compound	symmetry	method	result	measured
ScAl3	#194	r2SCAN meta-GGA	resistivity at 300 K with current parallel to a 16 uOhm cm; c-axis resistivity at 300 K 18 uOhm cm	-
PrRu3B2	#191	r2SCAN meta-GGA	resistivity at 300 K with current parallel to a 42 uOhm cm; c-axis resistivity at 300 K 25 uOhm cm	-
LaNi2B2C	#139	r2SCAN meta-GGA	resistivity at 300 K with current parallel to a 15 uOhm cm; c-axis resistivity at 300 K 25 uOhm cm	-
Ca2Ni3Cu	#166	r2SCAN meta-GGA	resistivity at 300 K with current parallel to a 23 uOhm cm; c-axis resistivity at 300 K 20 uOhm cm	-
Nb5Ni4P4	I4/m	r2SCAN meta-GGA	resistivity at 300 K with current parallel to a 58 uOhm cm; c-axis resistivity at 300 K 46 uOhm cm	-
LaGe	#63	r2SCAN meta-GGA	resistivity at 300 K with current parallel to a 89 uOhm cm; b-axis resistivity at 300 K 54 uOhm cm; c-axis resistivity at 300 K 64 uOhm cm	LaGe (Pnma): resistivity 67 μΩ cm (298 K)
YPdAl	Pnma	r2SCAN meta-GGA	resistivity at 300 K with current parallel to a 32 uOhm cm; b-axis resistivity at 300 K 26 uOhm cm; c-axis resistivity at 300 K 55 uOhm cm	-
V2AlC	#160	r2SCAN meta-GGA	resistivity at 300 K with current parallel to a 14 uOhm cm; c-axis resistivity at 300 K 67 uOhm cm	V2AlC (P63/mmc): resistivity 25 μΩ cm (300 K)
silver subfluoride (Ag2F)	#164	r2SCAN meta-GGA	resistivity at 300 K with current parallel to a 11 uOhm cm; c-axis resistivity at 300 K 80 uOhm cm	resistivity 90.9 μΩ cm (in the basal plane, 295 K, conductivity, along metallic layers)
Sc3AsS2	#71	r2SCAN meta-GGA	resistivity at 300 K with current parallel to a 22 uOhm cm; b-axis resistivity at 300 K 22 uOhm cm; c-axis resistivity at 300 K 23 uOhm cm	-
NiAs-type TiAs	P63/mmc	r2SCAN meta-GGA	resistivity at 300 K with current parallel to a 48 uOhm cm; c-axis resistivity at 300 K 21 uOhm cm	-
Mg5Ga2	Ibam	r2SCAN meta-GGA	resistivity at 300 K with current parallel to a 18 uOhm cm; b-axis resistivity at 300 K 16 uOhm cm; c-axis resistivity at 300 K 17 uOhm cm	-
CaCoSi	P4/nmm	r2SCAN meta-GGA	resistivity at 300 K with current parallel to a 22 uOhm cm; c-axis resistivity at 300 K 18 uOhm cm	-
γ-CuTi-type TiAg	-	r2SCAN meta-GGA	resistivity at 300 K with current parallel to a 8.9 uOhm cm; c-axis resistivity at 300 K 16 uOhm cm	-